First-principles data

In3TeSeS2 (P-1), P-1 configuration, 60% heteroatomic pairs by PBEsol => calculated band gap 0.00 eV
TlIO3 (R3m) by HSE06 => calculated band gap 3.80 eV
Cs2HgCl2F2 (I4/mmm) by HSE06 => calculated band gap 3.70 eV
sodium thallium tin fluoride NaTlSn2F6 (R3) by HSE06 => calculated band gap 4.12 eV
gallium(II) sulfide (GaS) (R-3m), -1% uniaxial deformation along [11-20] by revPBE0 => calculated band gap 3.15 eV; vs measured: GaS (3-layer polytype, R-3m): band gap = 2.55 eV (film, room-temperature photoluminescence)
magnesium zirconium nitride MgZrN2 (R-3m) by LDA => calculated band gap 1.00 eV
Mg5CuGa2 intermetallic (P6_3/mmc) by r2SCAN => calculated band gap 0.00 eV
Sr4Sb2O9 (P321) by r2SCAN => calculated band gap 3.79 eV
orthorhombic mercuric oxide by rev-vdW-DF2 => calculated band gap 1.23 eV; vs measured: band gap = 2.19 eV (powder, photoconductivity)
BaTi2O5 (C2) by DD-r2SCANH with spin-orbit coupling => calculated band gap 4.32 eV; vs measured: band gap = 3.4 eV (single crystal, optical absorption edge)
Ge2Bi2S5 (P-3m1), ε_biax = +1.2% in the (0001) plane by r2SCANh => calculated band gap 0.95 eV
cesium potassium sodium chloride Cs2K3NaCl6 (C2/m) by r2SCAN+rVV10 => calculated band gap 5.46 eV